| Compound | Space group | System | measured | Method | Result |
|---|---|---|---|---|---|
| Pb₄MgSSe₄ | #87 | - | - | BEEF-vdW | calculated E_g^dir 1.205 eV |
| (112̄0)-oriented CoLiNa₂H₆ surface | #164 | 10.0 Å film | - | HISS | calculated E_g^dir 4.618 eV |
| Ga₃P₂Sb | #119 | - | Ga3P2Sb (alloy, F-43m): band gap = 1.65 eV (film) | HSE03 | calculated E_g^dir 1.055 eV |
| ordered Sc₀.₅In₀.₂₅Al₀.₂₅N | #99 | - | - | r2SCAN0 | calculated E_g^dir 2.463 eV |
| Au₂AgTeSe₃I | #8 | +1.5% uniaxial strain along [001] | - | PBEsol | calculated E_g^dir 0.496 eV |
| carbon dioxide | #136 | at 4 GPa | - | HSE06 | calculated E_g^dir 9.082 eV |
| strontium hafnate | #74 | - | SrHfO3 (Pnma): band gap = 6.1 eV (film, spectroscopic ellipsometry) | GW (G0W0@r2SCAN) | calculated E_g^dir 6.033 eV |
| C16H22O8 | P-1 | at 3 GPa | - | evGW@r2SCAN | calculated E_g^dir 5.920 eV |
| NbOCl₂Br | #12 | - | - | rVV10 | calculated E_g^dir 2.109 eV |
| ordered Cd₀.₂₅Zn₀.₇₅S | #38 | - | Cd0.25Zn0.75S (alloy, P63mc): band gap = 3.2 eV (film, optical absorption) | LAK | calculated E_g^dir 2.639 eV |
| C₇H₅Br₂NO₂ | #2 | at 3 GPa | - | HSE06+D3(BJ) | calculated E_g^dir 3.744 eV; reciprocal of the direction-averaged inverse hole effective mass 2.253 m₀ |
| B₃PAsSb | #8 | - | - | CAM-B3LYP | calculated E_g^dir 4.727 eV |